compound  symmetry  case  method  result  measured
Rb$_{2}$K$_{4}$Au$_{2}$O  I4/mmm, tetragonal  -  hybrid DFT (HSE06)  theoretical electronic band gap 0.0 eV  -
La2SF4  R-3m  -  r2SCAN+U, at the ground state's structure  Ce(III) 5d level depth below E$_{C}$ (est.) -0.04 eV  -
ScBr$_{2}$Cl  Immm, orthorhombic  -  r2SCAN+rVV10  average volume per atom 28 Å^3/atom  -
Er2TeS2  Immm  (103) surface  r2SCAN+rVV10  surface energy σ 0.7 J m⁻²  -
Ta$_{5}$Te$_{2}$  I4/mmm, tetragonal  -  rev-vdW-DF2  DOS near E$_{F}$ (about ±0.2 eV) 0.720 states/eV per atom  -
Ta$_{4}$VRu$_{3}$  P4/mmm, tetragonal  -  DFT (r2SCAN)  ΔE$_{f}$ -0.4 eV atom⁻¹  -
Sr$_{3}$MgBr$_{8}$  C222, orthorhombic  -  r2SCAN+rVV10  m$_{e}$* (DOS) 0.42 m0; electron effective density of states (Nc) at 300 K 6.8e+18 cm⁻³; energy separation to the next conduction band 0.56 eV; hole mass 3.3 m0; effective hole mass for density of states calculations 4.7 m0; effective DOS N$_{v}$ (T = 300 K) 2.6e+20 cm⁻³  -
Ga$_{x}$Sc$_{1-x}$TaO$_{4}$ (x = 0.35)  P2/c, monoclinic  substitutionally disordered alloy  hybrid DFT (HSE06)  energy of the lowest conduction band near the k-point (0.12, 0, 0.36) above the valence-band top 5.58 eV; energy of the lowest conduction band near the k-point (0.29, 0.49, 0.35) above the valence-band top 5.84 eV; energy of the lowest conduction band near the k-point (0.05, 0.5, 0.34) above the valence-band top 5.89 eV; energy of the lowest conduction band near the k-point (0.36, 0, −0.39) above the valence-band top 5.95 eV; energy of the lowest conduction band near the k-point (0.3, 0, 0.18) above the valence-band top 5.98 eV; energy gap to the conduction band edge at the zone-boundary point k = (0, 0.5, 0) 6.06 eV  -
BiSb$_{3}$Te$_{6}$  P2$_{1}$/m, monoclinic  -  r2SCAN and r2SCAN+rVV10  highest longitudinal-optic (LO) polar mode frequency 173 cm⁻¹  -
InNbO$_{3}$  P2$_{1}$/c, monoclinic  -  DFT (r2SCAN)  ΔE$_{f}$ -2.3 eV atom⁻¹  -
Bi$_{2}$Se$_{2}$S(0001)  R$\bar{3}$m, rhombohedral  -  r2SCAN+rVV10  surface energy σ 0.1 J m⁻²  -
Zr4AuZnC2  P-6m2  -  DFT (r2SCAN)  λ$_{dip}$ (reflectance) 600 nm; minimum reflectance of the dip 33 %  -
C$_{10}$H$_{15}$N$_{5}$O$_{2}$  P$\bar{1}$, triclinic  -  r2SCAN+rVV10 shifted to the HSE06 gap  RI (long-wavelength limit) 1.69; electronic dielectric constant 2.86; RI at 589 nm 1.73; birefringence Δn at long wavelengths 0.309; birefringence Δn at 589 nm 0.357; Abbe's number 27  -
Sr$_{2}$LaMoO$_{6}$  P2$_{1}$/c, monoclinic  -  r2SCAN+U  net spin moment 0.0 μ_B/atom  -
La$_{2}$Pt$_{2}$O$_{5}$  P4$_{2}$/m, tetragonal  -  DFT (r2SCAN)  electron–LO-phonon coupling constant α$_{e}$ 2.18; polaron binding energy E$_{pol}$ (electron) 88 meV; electron polaron mass 1.8 m0; α$_{h}$ 3.71; polaron binding energy E$_{p}$ (holes) 153 meV; hole polaron effective mass 8.2 m0  -
Li$_{7}$Ti$_{5}$O$_{12}$  P1, triclinic  -  r2SCAN+U  effective mass of holes at 4° to the a-axis 2.5 m0; hole effective mass at 10° from the normal to the ac plane 2.8 m0  -
C10H12CdN10O4S2  P21/c  -  r2SCAN+rVV10  energy above the hull (EAH) 262 meV/atom; energy of cohesion 4.61 eV atom⁻¹; volumetric mass density 1.96 g/cm³  -
ordered Mg$_{0.25}$Zn$_{0.75}$S  P$\bar{4}$3m, cubic  substitutional Li on the Mg site  r2SCAN with HSE06 band edges  PL band width W(300 K) for electron capture by the 0 state 0.42 eV  -
chalcopyrite MgSiP$_{2}$  I$\bar{4}$2d, tetragonal  -  DFT (r2SCAN)  theoretical smallest direct gap 1.62 eV  band gap = 2.34 eV (chalcopyrite, UV-vis-NIR transmittance)
C$_{22}$H$_{28}$N$_{2}$NiO$_{10}$  P$\bar{1}$, triclinic  -  r2SCAN+rVV10  magnetisation μ$_{0M}$ 0.042 T  -
CaAl$_{2}$Cl$_{8}$  I4$_{1}$/acd, tetragonal  -  r2SCAN+rVV10  m$_{e}$* (DOS) 0.47 m0; electron effective density of states (Nc) at 300 K 8.2e+18 cm⁻³; energy separation to the next conduction band 0.18 eV; hole mass 5.3 m0; effective hole mass for density of states calculations 7.8 m0; effective DOS N$_{v}$ (T = 300 K) 5.4e+20 cm⁻³  -
KGa$_{3}$Al$_{2}$SnP$_{6}$(11$\bar{2}$0)  P6$_{3}$mc, hexagonal  -  DFT (r2SCAN)  work function φ 4.6 eV  -
SnO  Pmn2$_{1}$, orthorhombic  -  r2SCAN+rVV10  closest Sn–O contact distance 2.12 Å  -
Rh3PdPt4  I4/mmm  -  DFT (r2SCAN)  interband imaginary permittivity ε″ at 3 eV 13; interband imaginary permittivity ε″ at 5 eV 4.4  -